Computed values

We ran PET-MAD-S 1.6 (machine-learned potential) on Sr3BPO3 [P6_3/mmc, no. 194] and found that its V/N is 19.1 Å³/atom. When it is measured, the volume is 19.02 Å³/atom (diffraction). We ran DFT (r2SCAN) on Na3NbF8 [C2/c, no. 15] and found that its V/N is 12.2 Å³/atom. When CuNpO4 [P2_1/c, no. 14] is calculated with hybrid DFT (HSE06), the calculated bandgap energy is 2.90 eV. When VFeNiPt [I-4m2] is calculated with DFT (r2SCAN), the occupation n_3d per V atom is 3.9, the centre of gravity of the occupied V 3d states with respect to the Fermi energy is -2.21 eV, the occupation n_3d per Fe atom is 6.6, the centre of gravity of the occupied Fe 3d states with respect to the Fermi energy is -3.12 eV, the occupation n_3d per Ni atom is 8.8 and the centre of gravity of the occupied Ni 3d states with respect to the Fermi energy is -2.06 eV. We ran DFT (r2SCAN) on ScTa4C4 [I4/m, no. 87] and found that its incompressibility is 246 GPa. When ScZn2Ga [P4/mmm, no. 123] is calculated with DFT (r2SCAN), the interband contribution to ε2 at 3 eV is 13 and the interband contribution to ε2 at 5 eV is 10. When LaAgGaAl2 [Imm2, no. 44] is calculated with DFT (r2SCAN), the small-sphere absorption in water over the 400–700 nm range is 13 μm²/μm³ and the small-sphere absorption in water over the 700–1350 nm range is 4.7 μm²/μm³. We ran DFT (r2SCAN) on BeSiAsP [Cc] and found that its V/N is 17.8 Å³/atom. We ran DFT (r2SCAN) on InMo2O7F [P2/c, no. 13] and found that its incompressibility is 106 GPa. We ran AM05 on Sr2Zn3Ge [Pmm2, no. 25] and found that its formation energy is -0.31 eV/atom. We ran r2SCAN+rVV10 on the PdBi2–monolayer MoSSe (S side down) interface and found that its unrelaxed work of adhesion is 0.383 J/m2, its monolayer–substrate separation is 3.346 Å, its WF of the contact is 3.811 eV and its change in E_vac after adding the 2D layer is 0.091 eV. We ran DFT (r2SCAN) on RbAgTiF6 [P312] and found that its energy above hull (E_hull) is 33 meV/atom, its E_coh is 4.55 eV/atom and its ρ is 3.50 g/cm^3. We ran hybrid DFT (HSE06) on V_{Si}-mediated N_{Si} diffusion in 4H-carborundum (charge state +1) (remark: In r2SCAN a form with the empty site further from the guest, or the host further rearranged, lies up to 0.9 eV below the lowest compact form; In r2SCAN the search met a form with two or more host atoms on other elements' sites, 7.3 eV under the path's top; The program warned of excitonic_instability at the lowest form or on the highest hop, so an electronic state may not be the lowest; At the highest saddle the closed shell isn't the lowest electronic state; In earlier runs, with structures that HSE06 relaxed itself, its barrier was 7.64 eV, so r2SCAN's may not suit this or the later methods; this method missed its lab check) and found that its diffusion barrier in the (0 0 1) plane is 7.28 eV. We ran r2SCAN + SOC on Co4Ni [Immm] and found that its orbital contribution to the Ni magnetic moment with spins oriented along the c axis is 0.042 Bohr magnetons and its Ni orbital moment for magnetization along the b axis is 0.042 Bohr magnetons. We ran DFT (r2SCAN) on Sc2VCo3 [R-3m, no. 166] and found that its plasma frequency is 4.25 eV, its RMS Fermi velocity is 3.76 ×10⁵ m/s, its λ × ρ0 is 10.6 ×10⁻¹⁶ Ω m², its smallest principal plasma frequency is 3.95 eV, its largest principal plasma frequency is 4.81 eV and its ρλ along the most favorable axis is 8.57 ×10⁻¹⁶ Ω m². We ran DD-RSH-CAM on Cd on Cu's site in CuC2N3 [Cmcm] and found that its (0/1+) level relative to the valence band maximum is 3.33 eV, its (0/1+) level's depth below the conduction band minimum is 1.45 eV, its (1-/0) level relative to the valence band maximum is 4.19 eV and its (1-/0) level's depth below the conduction band minimum is 0.60 eV.